First-principles data

When holes in Ge3SiO8 (space group P3221) is calculated with r²SCAN with spin–orbit coupling (remark: The holes are so heavy that they may hop rather than move in bands, which the calculation assumes), the thermopower at 900 K for a doping level of 1e+18 cm⁻³ is 907 uV/K, the thermopower at 900 K for a doping level of 1e+19 cm⁻³ is 708 uV/K, the thermopower at 900 K for a doping level of 1e+20 cm⁻³ is 510 uV/K and the thermopower at 900 K for a doping level of 1e+21 cm⁻³ is 312 uV/K.
When a Co-on-Fe substitution (next to 4 Hf and 4 Zr) in Fe4Hf3Zr (space group P4/mmm) (1 in 16) is calculated with r2SCAN meta-GGA (remark: doubtful), the density of states N(E) averaged over approximately E_F ± 0.4 eV is 0.479 states/eV per atom, the spin polarization near E_F is 4.11 %, the net spin magnetic moment per cell is 1.925 μB and the largest single-site spin moment (m_max) is 1.239 μB.
When a Ca-on-Y substitution in C3N6Y2 (space group C2/m) (in equilibrium with the phases into which the crystal would decompose) is calculated with r²SCAN with HSE06 band edges (remark: further charges may be stable), the formation energy with the Fermi level at midgap is 1.17 eV.
When Re2SSeTe2 (space group P-1) is calculated with optB88-vdW (remark: doubtful: it includes the strain energy of another functional's geometry), the heat of formation is -0.24 eV atom⁻¹.
When ScMg5Pd6 (space group P2/m) is calculated with r2SCAN meta-GGA, the modulus of rigidity is 25.1 GPa, the Young's modulus E is 69.8 GPa, the ν is 0.39, the crystal density is 6.91 g/cm3, the bulk modulus of elasticity is 104 GPa and the elastic anisotropy index Aᵁ is 8.3.
When La3Au9Ga2 (space group Immm) is calculated with r2SCAN meta-GGA, the bandgap calculated with spin–orbit coupling (SOC) is 0.00 eV.
When Al2BiInS6 (space group C2/c) is calculated with r2SCAN meta-GGA, the E above hull is 35 meV per atom, the cohesive energy E_c is 3.85 eV atom⁻¹, the crystal density is 4.10 g/cm3 and the ΔE_f with SOC is -0.854 eV atom⁻¹.
When a film of rhombohedral GeSb2Te4(0001) on cubic SrO(100) is calculated with r²SCAN+rVV10 with HSE06 band edges, the hole barrier from GeSb2Te4 into SrO is 0.809 eV and the electron barrier from SrO into GeSb2Te4 is -3.74 eV.
We ran r²SCANh on CoP4Rh3Sb4 (space group P1) and found that its theoretical band gap E_g is 0.79 eV.
We ran r2SCAN meta-GGA on B6Ba7O18Sn (space group R-3) and found that its strongest infrared line wavenumber is 1296 cm⁻¹, its I_IR of the strongest band is 6426 km/mol, its combined IR intensity of all vibrational modes is 23581 km/mol and its highest LO frequency of the IR-active modes is 1345 cm⁻¹.
When Nb2PdS2Se4 (space group C2/m) is calculated with r²SCAN+rVV10, the average volume per atom is 21.5 Å³/atom.
We ran r²SCAN+U shifted to the HSE06 gap on MgMn2O8P2 (space group C2) and found that its static refractive index n(0) is 1.69, its electronic contribution to the dielectric constant is 2.85, its index of refraction at 589 nm is 1.70, its optical birefringence (λ → ∞) is 0.008, its birefringence at 589 nm is 0.008 and its V-number is 60.
We ran r2SCAN meta-GGA on B4CrMn2 (space group Immm) and found that its unscreened plasma frequency is 3.92 eV, its v_F,rms is 3.58 ×10⁵ m/s, its product of resistivity and mean free path is 12.5 ×10⁻¹⁶ Ω m², its lowest Drude plasma frequency is 3.38 eV, its largest principal plasma frequency is 4.26 eV and its ρλ along the most favorable axis is 11.3 ×10⁻¹⁶ Ω m².
When F on the O site in FOY (space group Pnma) is calculated with r²SCAN with HSE06 band edges (remark: further charges may be stable), the zero-phonon line for hole capture in charge state 0 is 5.45 eV, the lattice relaxation energy for hole capture by the 0 charge state is 1.43 eV, the ⟨ħω⟩ (h⁺ capture, initial q = 0) is 50 meV, the lower-bound Huang-Rhys factor for capture of a hole by the defect with charge 0 is 28.7, the classical hole capture barrier from the configuration coordinate diagram (initial charge 0) is 2.81 eV and the luminescence band maximum for radiative capture of a hole by the defect with charge 0 is 4.01 eV.
We ran r2SCAN meta-GGA on CaCuO12P4 (space group C2/c) (at 300 K) and found that its cutoff frequency for 50% of the phonon heat transport in 100 nm grains is 51 cm⁻¹ and its cutoff frequency for 90% of the phonon heat transport in 100 nm grains is 235 cm⁻¹.
We ran PBE0 on Ba8MgO32Sr23 (space group Pmmm) and found that its heat of formation is -2.67 eV atom⁻¹.
When YCu2AgP2 (space group P-3m1) is calculated with r2SCAN meta-GGA, the B_0 is 101 GPa.
We ran PBEsol+DMFT on Ba2CrO5SSb (space group I4mm) and found that its long-time d-shell moment in the paramagnet (maximum over sites) is 2.991 μB and its largest instantaneous d-shell magnetic moment is 3.137 μB.
We ran r²SCAN+rVV10 on AuNb2Se4 (space group P3m1) and found that its unscreened Drude plasma energy is 2.44 eV, its lowest unscreened intraband plasma energy over electric-field directions is 1.69 eV, its lowest plasmon energy is 0.72 eV, its width of the transparent region above the plasmon frequency is 0.29 eV, its solar absorptivity of the opaque material is 64 % and its visible transmittance T_vis at a film thickness of 10 nm is 37 %.
When La3Tl2Ga (space group P-3m1) is calculated with r²SCAN+SOC, the density of states N(E) averaged over approximately E_F ± 0.4 eV is 0.735 states/eV per atom.
We ran HSE06 hybrid DFT on GaMgSSb (space group R3m) and found that its average volume per atom is 26.2 Å³/atom.
As measured, unstrained Ba3Lu4O9 (R3) has a band gap of 5.64 eV (powder, diffuse reflectance). When Ba3Lu4O9 (space group R32) (+3.6% shear strain between [11-20] and [1-100]) is calculated with HSE06 hybrid DFT, the theoretical smallest direct gap is 4.696 eV.
When TlBO2 (space group P41) is calculated with r2SCAN meta-GGA, the crystal density is 6.35 g/cm3, the E_compound − E_competing phases is -7 meV per atom and the cohesive energy E_c is 5.46 eV atom⁻¹.
When CaCuLaS2Te (space group Cmcm) is calculated with r²SCAN+rVV10, the E above hull is 125 meV per atom, the cohesive energy E_c is 4.92 eV atom⁻¹, the crystal density is 4.60 g/cm3 and the ΔE_f with SOC is -1.711 eV atom⁻¹.